When a neutral Sn vacancy in Sr3RhIn3Sn2 (P31m) (27-atom cell, from the pure elements) is calculated with rev-vdW-DF2 (remark: doubtful: it includes the strain energy of another functional's geometry), the formation energy E_f is 0.98 eV.
We ran r²SCAN on C2 Co1 Y1 (Amm2, no. 38) and found that its elastic constant C11 is 233 GPa, its elastic constant C12 is 81.2 GPa, its elastic constant C13 is 97.9 GPa, its elastic constant C22 is 410 GPa, its elastic constant C23 is 174 GPa and its elastic constant C33 is 339 GPa.
When C14H16As2S6 (P-1) (at 4 GPa) is calculated with rVV10, the calculated Eg^dir is 0.682 eV.
When the interface between Ta3Ba and a-ZrO2 is calculated with r2SCAN with HSE06 band edges (remark: a learned potential made the glass; doubtful), the EF − Ev at the interface is 4.32 eV.
We ran r²SCAN on O1 Zr3 (R32, no. 155) and found that its calculated band gap Eg is 0.00 eV.
We ran r2SCAN with HSE06 band edges on N at the O position (N(O)) in B6 O18 Rh1 Sr6 Y1 (R-3, no. 148) (Wyckoff site 18f, x = 0.04, y = 0.16, z = 0.39) and found that its full width at half maximum of the emission band at room temperature for hole capture at charge -1 is 0.69 eV.
When Ag2 Ga2 La1 Sr1 (P-3m1, no. 164) is calculated with HSE06, the bulk elastic modulus is 45 GPa.
When Ag1 S4 Ti1 Y1 (Imma, no. 74) is calculated with PET-OMAD-S+D3(BJ) (machine-learned potential) (remark: without LO-TO splitting), the top zone-centre optical mode is 369 cm⁻¹.
When the (010) surface of CrZrTaC3 (Imm2) (6.7 Å film) is calculated with HSEsol, the WF is 4.10 eV.
We ran r²SCAN on Rb3HfF7 (Cm) and found that its average Bader charge of Rb is 0.92 e, its average Bader charge of Hf is 2.91 e and its average Bader charge of F is -0.81 e.
When La2 O7 Zr2 (C2/m, no. 12) is calculated with r²SCAN, the phonon free energy at 50 K is 57 meV atom⁻¹, the phonon free energy at 100 K is 55 meV atom⁻¹, the phonon free energy at 200 K is 43 meV atom⁻¹, the phonon free energy at 298 K is 22 meV atom⁻¹, the phonon free energy at 600 K is -78 meV atom⁻¹ and the phonon free energy at 1000 K is -267 meV atom⁻¹.
When Hg2Sn2SbP3 (C2) is calculated with r2SCAN+rVV10, the magnetic moment per atom is 0.00 μB per atom.
We ran PBEsol on C1 Hf2 N1 Ti2 (Pm, no. 6) and found that its bulk resistivity at room temperature is 26.3 μΩ-cm.
When the (1-45) facet of F13 N1 O2 W2 (P-1, no. 2) is calculated with r2SCAN+rVV10, the surface energy γ is 0.11 J m⁻².
When Hf1 In2 S3 (P21/m, no. 11) is calculated with r2SCAN with spin–orbit coupling (remark: The undoped crystal's own electrons and holes change the coefficient by 10 μV/K or more up to 10¹⁹ per cm³ at 300 K, up to 10²⁰ at 600 K and up to 10²⁰ at 900 K, and the second set's often at heavier doping and lower temperature too. Those values, of which some even have their sign reversed, hang on the gap, and on giving electrons and holes the same relaxation time. r2SCAN usually makes a gap too narrow. HSE06 gives these bands a gap of 0.11 eV), the intrinsic carrier density at room temperature is 8.6e+18 cm⁻³, the intrinsic carrier density at 600 K is 3.1e+19 cm⁻³ and the intrinsic carrier density at 900 K is 6.6e+19 cm⁻³.
We ran r²SCAN on Mn1 N5 Zr3 (P21/m, no. 11) and found that its average volume per atom is 13.4 A^3/atom.
When Ru1 Te6 V2 (C2/c, no. 15) is calculated with r2SCAN+rVV10, the largest sphere-integrated spin magnetic moment is 1.83 μB and the energy difference E_non-AM − EAM between the most stable non-altermagnetic and altermagnetic orders is -84 meV per magnetic atom.
We ran r²SCAN on Cs4 Ni1 Pt1 Se4 (Cm, no. 8) and found that its calculated band gap Eg is 0.93 eV.
We ran r2SCAN+SOC on As3 Ga5 In1 P3 (P3m1, no. 156) and found that its average volume per atom is 22.4 A^3/atom.
We ran r²SCAN on Mo5 Ta6 Zn1 (Immm, no. 71) and found that its plasma energy is 4.27 eV, its root-mean-square Fermi velocity is 4.20 ×10⁵ m/s, its ρ0λ product is 12.6 ×10⁻¹⁶ Ω m², its smallest intraband plasma frequency is 3.81 eV, its ħω_p (max) is 4.52 eV and its figure of merit ρλ along the optimal transport axis is 10.8 ×10⁻¹⁶ Ω m².
When Al at the Mg position (Al(Mg)) in Bi3 La1 Mg3 (R-3, no. 148) is calculated with r2SCAN+rVV10 with HSE06 band edges (remark: further charges may be stable), the number of unpaired electrons per defect of charge +1 is 0.00 and the number of unpaired electrons per defect of charge 0 is 1.
We ran r²SCAN on Cu8 Sc3 (C2/m, no. 12) and found that its orbital-resolved DOS at EF for Sc 3d (eV⁻¹ per Sc atom) is 0.74 and its orbital-resolved DOS at EF for Cu 3d (eV⁻¹ per Cu atom) is 0.088.
When Cr2 Li1 O6 Ti1 (P1, no. 1) is calculated with r2SCAN+U, the me* at 12° from [011] is 5.3 m_e, the me* at 18° from [01−1] is 9.4 m_e and the conduction-band effective mass 12° off the bc-plane normal is 16 m_e.
We ran WC on Ge1 Li2 Pb1 S2 Se2 (P2, no. 3) and found that its calculated band gap Eg is 1.64 eV.
We ran r2SCAN with HSE06 band edges on In on S's site in YIn3S6 (P21/m) (site 2e at 0.1 0.25 0.45) (remark: further charges may be stable; From another starting structure this defect rearranged the whole cell, so a lower form exists, its energies are upper limits, and its levels may be wrong) and found that its number of unpaired electrons per defect of charge +3 is 0.00, its number of unpaired electrons per defect of charge +2 is 1, its number of unpaired electrons per defect of charge 0 is 1 and its number of unpaired electrons per defect of charge -1 is 0.00.
When Cl7 K1 Pu2 (Cmmm, no. 65) is calculated with r2SCAN+rVV10, the effective electron mass in the b direction is 4.1 m_e and the electron effective mass along a is 10 m_e.
We ran MACE-MPA-0 (machine-learned potential) on Al1 Ba2 Pb1 S6 (P4/mmm, no. 123) and found that its average volume per atom is 25.6 A^3/atom.
We ran r2SCAN with hybrid band edges on the gallium nitride/a-Er2Mg2O5 interface (remark: a learned potential made the glass; 4f levels left out) and found that its hole barrier height is 1.544 eV.
We ran PBEsol+DMFT at 600 K with a fixed double counting on ZrNb5C5 (C2/m) and found that its DMFT magnetic-ion character of the band-edge states (lesser of the two edge values, 0 if there is no gap or a broad band defines it) is 0.00 %.
When Au1 Mn3 (P63/mmc, no. 194) is calculated with r²SCAN, the maximum on-site magnetic moment is 4.13 μB, the magnetization is 0.71 T, the magnitude of the spin polarization at the Fermi level is 8 % and the min(E_non-FM) − EFM is -85 meV per magnetic atom.
We ran r2SCAN+U on InCr(BO3)2 (R-3) and found that its B/G is 2.00, its longitudinal speed of sound is 8.06 km s⁻¹, its S-wave velocity VS is 4.42 km s⁻¹, its average elastic wave velocity vm is 4.93 km s⁻¹, its characteristic Debye temperature Θ is 691 K and its κph,min is 2.1 W/(m·K).
We ran PBEsol on Nd1 Ni2 Si2 (I4/mmm, no. 139) and found that its average volume per atom is 15.3 A^3/atom. In experiments on it, the volume is 15.53 Å³/atom (diffraction).